First-principles data

Task: estimate the WC result for AgCuIn2 (space group P-6m2).
Answer: mean atomic volume 18.8 Å³/atom

Q: What does PBEsol give for HfZrMo4O16 (space group C2) (+0.5% (001) biaxial strain)?
A: The mean atomic volume is 12.9 Å³/atom.

Q: What does r2SCAN+D3 give for rutile-type CoF2 (remark: D3 may have made this false)?
A: The mean atomic volume is 11.5 Å³/atom.
Measurements on CoF2 (P42/mnm) find a volume of 11.68 Å³/atom (diffraction).

Q: What does HSE06 give for stannite-type Cu2HgSiTe4?
A: The mean atomic volume is 28.2 Å³/atom.